{"compound": "MnThTe3", "space_group": "Cmcm, #63", "method": "r²SCAN+rVV10", "magnetic moment [μB per atom]": 0.00}
{"compound": "Li3Si2", "space_group": "I41/amd", "method": "DFT (r2SCAN)", "magnetic moment [μB per atom]": 0.00}
{"compound": "LuY2Al", "space_group": "P4/mmm, #123", "method": "DFT-PBEsol", "magnetic moment [μB per atom]": 0.00}
{"compound": "K4BaU3O12", "space_group": "R-3, #148", "method": "r²SCAN+rVV10", "magnetic moment [μB per atom]": 0.00}
{"compound": "elpasolite K2NaScF6", "method": "hybrid DFT (HSE06)", "computed smallest direct gap [eV]": 9.135}
{"compound": "SiH3Cl", "space_group": "Cmc2_1, #36", "method": "r²SCAN+D4", "volume [Å³ per atom]": 17.0}
{"compound": "Cs2KZn3As3", "space_group": "P63/mcm", "method": "r²SCAN+rVV10", "magnetic moment [μB per atom]": 0.00}
{"compound": "B4AsN3", "space_group": "P-43m, #215", "method": "PET-MAD-S 1.6 (machine-learned potential)", "energy of mixing from BN and BAs in the F-43m structure [meV/atom]": 718.6}
{"compound": "CsPb3Sn2", "space_group": "P-3m1, #164", "method": "r²SCAN+rVV10", "density [g/cm³]": 7.79, "energy above competing phases [meV/atom]": 72, "cohesive energy [eV/atom]": 2.96, "states at Fermi level [per eV per atom]": 0.45}
{"compound": "InSbTe3", "space_group": "P3m1, #156", "method": "hybrid DFT (HSE06)", "computed band gap [eV]": 0.00}
{"compound": "Cu4HgTe4", "space_group": "Immm, #71", "method": "r²SCAN+rVV10", "magnetic moment [μB per atom]": 0.00}
{"compound": "ZnBe4S5", "space_group": "Imm2", "system": "temperature: 900, bands: hse06, carriers: holes, doping: 19", "method": "perturbation theory (r²SCAN)", "electronic permittivity, as AMSET was given it": 5.1}
{"compound": "Li2ZnTeS", "space_group": "P3m1", "method": "DFT (r2SCAN)", "density [g/cm³]": 3.90, "cohesive energy [eV/atom]": 3.05}
{"compound": "C", "space_group": "Fd-3m", "method": "DFT (r2SCAN)", "magnetic moment [μB per atom]": 0.00}
{"compound": "TlMo3Se3", "space_group": "P6_3/m, #176", "method": "DFT (r2SCAN)", "magnetic moment [μB per atom]": 0.00}
{"compound": "Mo2CAl", "space_group": "P-6m2, #187", "method": "DFT (r2SCAN)", "formation energy [eV per atom]": -0.11}
{"compound": "As2SeS2", "space_group": "C2/c, #15", "method": "hybrid DFT (HSE06)", "computed band gap [eV]": 0.84, "measured": "As2SeS2 (amorphous): optical gap = 1.79 eV (298 K, glass; edge at 15% transmission, 0.178 cm thick (absorption about 8 cm-1), optical transmission)"}
{"compound": "TiRh9", "space_group": "P4/m, #83", "method": "DFT (r2SCAN)", "formation energy [eV per atom]": -0.26}
{"compound": "antifluorite Li2Te", "system": "carriers: holes", "method": "PBEsol, with the gap widened to HSE06's", "electronic permittivity with the gap widened to HSE06's": 4.6, "static permittivity with the gap widened to HSE06's": 8.0}
{"compound": "Gd3Rh2IrSn3", "space_group": "P-62m", "method": "DFT (r2SCAN)", "formation energy [eV per atom]": -0.89}
{"compound": "BaNiC2", "space_group": "Amm2", "method": "r²SCAN+rVV10", "volume [Å³ per atom]": 15.6}
{"compound": "Ba8Ge8H3", "space_group": "Cmm2, #35", "method": "r²SCAN+rVV10", "density [g/cm³]": 5.30, "energy above competing phases [meV/atom]": 24, "cohesive energy [eV/atom]": 3.70, "states at Fermi level [per eV per atom]": 0.26}
{"compound": "ThPS", "space_group": "Imma, #74", "method": "DFT (r2SCAN)", "volume [Å³ per atom]": 21.6}
{"compound": "half-Heusler YPtSb", "method": "DFT-PBEsol", "lattice constant a [Å]": 6.529, "density [g/cm³]": 9.685, "mean distance to the nearest neighbour [Å]": 2.827, "shortest distance from Y to its first shell of neighbours [Å]": 2.827, "longest distance from Y to its first shell of neighbours [Å]": 2.827, "measured": "a = 6.532 Å (powder)"}
{"compound": "Na4PbSb2", "space_group": "R-3m", "method": "r²SCAN+rVV10", "computed band gap [eV]": 0.65}
{"compound": "half-Heusler ZrPdGe", "method": "DFT (r2SCAN)", "density [g/cm³]": 7.78, "energy above competing phases [meV/atom]": 98, "cohesive energy [eV/atom]": 5.41}
{"compound": "LuTiTaO6", "space_group": "Pna21", "method": "DFT (r2SCAN)", "formation energy [eV per atom]": -3.46}
{"compound": "yavapaiite-type BaGe(PO4)2", "space_group": "C2/m, #12", "method": "DD-r²SCANH with spin-orbit coupling", "computed band gap [eV]": 8.78}
{"compound": "SiAsH", "space_group": "P2_13, #198", "method": "hybrid DFT (HSE06)", "computed band gap [eV]": 2.87}
{"compound": "MnFe3Rh4", "space_group": "R-3m, #166", "method": "DFT (r2SCAN)", "root-mean-square Fermi velocity [10⁵ m/s]": 4.90, "excess of the majority spin's squared plasma frequency over the minority's [eV²]": 14.7}
{"compound": "LiOsBe3Si", "space_group": "R3m", "method": "DFT-PBEsol", "density [g/cm³]": 7.04, "states at Fermi level [per eV per atom]": 0.49}
{"compound": "TlW2O5N", "space_group": "Ima2, #46", "method": "DFT (r2SCAN)", "computed least direct gap [eV]": 2.42}